Simulation summary

Task: estimate the r2SCAN+U result for AgAlF$_{6}$Ni in #163.
Answer: shear modulus 20.5 GPa, Young's modulus 55.4 GPa, Poisson ratio 0.35, density 4.35 g/cm³, hydrostatic bulk modulus 55.5 GPa and universal anisotropy index 1.2

Q: What does r2SCAN give for tin incorporated on the gallium sublattice in ordered LaIn$_{0.5}$Ga$_{0.5}$ in #123 (1/8 substitution)?
A: The substitution energy is -0.24 eV.

Q: What does r2SCAN+rVV10 with HSE06 band edges give for I4/mmm La2BiO2(101) on P42/mbc SeO2(100) (remark: this method failed a lab check: a barrier's change between two metals on one substrate)?
A: The electron barrier is 2.11 eV and the hole barrier is 2.90 eV.

Task: estimate the r2SCAN+SOC result for CB electrons in B$_{2}$GeRh$_{5}$Sc$_{2}$ in #127 (remark: The undoped crystal's own electrons and holes change the coefficient by 10 μV/K or more up to 10²¹ per cm³ at 300 K, up to 10²¹ at 600 K and up to 10²¹ at 900 K, and the second set's often at heavier doping and lower temperature too. Those values hang on the overlap, and on giving electrons and holes the same relaxation time. r2SCAN can close a real gap. HSE06 gives these bands no gap).
Answer: Seebeck coefficient at 900 K (doping 1e+18 per cm³) -34 μV/K, Seebeck coefficient at 900 K (doping 1e+19 per cm³) -34 μV/K, Seebeck coefficient at 900 K (doping 1e+20 per cm³) -33 μV/K and Seebeck coefficient at 900 K (doping 1e+21 per cm³) -32 μV/K

Task: estimate the r2SCAN with HSE06 band edges result for N on Sb's site in ZrRhSb in F-43m (in the growth that favours it most).
Answer: formation energy with Fermi level at valence band top (charge +2) 6.26 eV, formation energy with Fermi level at valence band top (charge +1) 5.96 eV, formation energy with Fermi level at valence band top (charge 0) 5.92 eV, formation energy with Fermi level at valence band top (charge -1) 6.49 eV, formation energy with Fermi level at valence band top (charge -2) 7.28 eV and formation energy with Fermi level at valence band top (charge -3) 8.32 eV

Task: estimate the r2SCAN+rVV10 with HSE06 band edges result for P63/mmc YSF(10-10) on P-421m BaTe3(001).
Answer: valence offset (film less substrate) -1.05 eV and conduction offset (film less substrate) 1.10 eV

Task: estimate the r2SCAN result for GaMg$_{2}$Ti in #123.
Answer: resistivity times mean free path, ρλ (in the basal plane) 15.43 10⁻¹⁶ Ω m² and resistivity times mean free path, ρλ (along c) 18.06 10⁻¹⁶ Ω m²

Task: estimate the LDA result for Ca$_{2}$Co$_{2}$Mg in #71.
Answer: net magnetic moment 0.26 μB/atom

Q: What does HSE06+SOC give for holes in InAlTe2 in I4/mcm?
A: The Seebeck coefficient at 900 K (doping 1e+18 per cm³) is 34 μV/K, the Seebeck coefficient at 900 K (doping 1e+19 per cm³) is 101 μV/K, the Seebeck coefficient at 900 K (doping 1e+20 per cm³) is 169 μV/K and the Seebeck coefficient at 900 K (doping 1e+21 per cm³) is 46 μV/K.

Task: estimate the PBEsol+D3(BJ) result for CuPSr in #194 (using the BaCuP cell parameters).
Answer: density of states within about 0.2 eV of the Fermi level 0.207 states/eV per atom

Q: What does r2SCAN give for the (401) surface of Pt2Hf3O10 in C2/m?
A: The surface energy is 1.10 J/m2.

Task: estimate the r2SCAN result for AuGaO$_{5}$Si in #62.
Answer: calculated band gap 2.57 eV

Q: What does r2SCAN+rVV10 give for BaCaNiZn in #160?
A: The width of hyperbolic range is 0.00 eV and the mean interband ε2 from 800 to 2500 nm is 36.

Q: What does r2SCAN give for BaAu2GaGe in P4/nmm?
A: The resistivity times mean free path along worst axis is 25.8 ×10⁻¹⁶ Ω m².

Task: estimate the r2SCAN with HSE06 band edges result for aluminum incorporated on the tin sublattice in tetragonal strontium tin oxide in #140 (at the defect's most favorable μ limit) (remark: further charges may be stable).
Answer: formation energy with Fermi level at valence band top (charge -1) 2.73 eV

Q: What does SOGGA give for I$_{6}$K$_{2}$NaU in #225 (remark: doubtful)?
A: The calculated band gap is 0.00 eV.

Task: estimate the HSE06+SOC result for p-type transport in SbScSe$_{3}$ in #11.
Answer: Seebeck coefficient at 900 K (doping 1e+18 per cm³) 552 μV/K, Seebeck coefficient at 900 K (doping 1e+19 per cm³) 368 μV/K, Seebeck coefficient at 900 K (doping 1e+20 per cm³) 181 μV/K and Seebeck coefficient at 900 K (doping 1e+21 per cm³) 50 μV/K

Q: What does PET-OMat-S (machine-learned potential) give for CuAgSiSe3 in P21?
A: The transverse speed of sound in a polycrystal is 1.927 km/s and the elastic Debye temperature is 225.7 K.

Q: What does r2SCAN give for Hf2Ni9Sb in P4/mmm?
A: The nearest neighbours (Ni–Ni) is 2.60 Å, the nearest neighbours (Hf–Ni) is 2.61 Å and the nearest neighbours (Ni–Sb) is 2.61 Å.

Q: What does r2SCAN+U give for Sr2ScWO6 in P-1?
A: The bulk over shear modulus is 2.98, the longitudinal sound speed is 6.08 km/s, the transverse sound speed is 2.93 km/s, the mean sound speed is 3.29 km/s, the Debye temperature is 417 K and the minimum lattice thermal conductivity is 1.2 W/(m K).

Q: What does r2SCAN give for GaPtTi in #194 (remark: without LO-TO splitting)?
A: The highest zone-center phonon frequency is 271 cm-1.

Q: What does r2SCAN give for Ag$_{3}$Ba$_{2}$In$_{2}$ in #63?
A: The calculated band gap is 0.00 eV.

Q: What does r2SCAN+rVV10 give for CrSi2-type tantalum digermanide?
A: The density is 11.36 g/cm³, the energy above competing phases is -4 meV/atom, the cohesive energy is 5.70 eV/atom and the states at Fermi level is 0.39 per eV per atom.
In the lab, it shows a density of 11.392 g/cm³ (CrSi2 type, X-ray density).

Q: What does PBEsol give for tetragonal zircon bismuth orthovanadate ((001)-plane biaxial strain: +2.25%)?
A: The volume is 14.7 Å³/atom.
In experiments on unstrained BiVO4 (I41/amd), the volume is 14.63 Å³/atom (diffraction).